Computed values

Compound & Space group & Method & ΔH$_{f}$ [eV/atom] & expt. \\
\hline
ZrFeRhSi2 & I-4m2 & r2SCAN meta-GGA & -0.76 & - \\
beta-brass (CuZn) & Pm$\bar{3}$m & DFT (PBE) & -0.09 & formation enthalpy -23.9 kJ/mol, or -0.124 eV/atom \\